[PBE] alpha-GeTe [R3m], at 1 GPa: volume per atom = 27 A^3/atom; vs experiment: GeTe (Fm-3m) at ambient pressure: volume 27.27 Å³/atom (diffraction)
[r²SCAN] cubic NaHfOsH₆ [F4̄3m, cubic]: volume per atom = 8 A^3/atom
[optB88-vdW] B11 ZrAg, external pressure of 12 GPa: volume per atom = 18 A^3/atom; vs experiment: ZrAg (P4/nmm) at ambient pressure: volume 19.85 Å³/atom (diffraction)
[r²SCAN] Li2Th(CN2)3 [R-3c]: volume per atom = 13 A^3/atom
[r²SCAN] cubic KBeH₃ [Pm3̄m, cubic]: volume per atom = 9 A^3/atom; vs experiment: KBeH3 (P21/c): volume 16.82 Å³/atom (diffraction)
[PBEsol] perovskite KTaO₃: volume per atom = 13 A^3/atom; vs experiment: volume 12.69 Å³/atom (298 K, diffraction)
[r²SCAN+rVV10] Cs2SeO3 [P-3m1]: volume per atom = 24 A^3/atom
[GFN1-xTB (tight binding)] rocksalt TiC [Fm3̄m, cubic]: volume per atom = 10 A^3/atom; vs experiment: volume 10.13 Å³/atom (diffraction)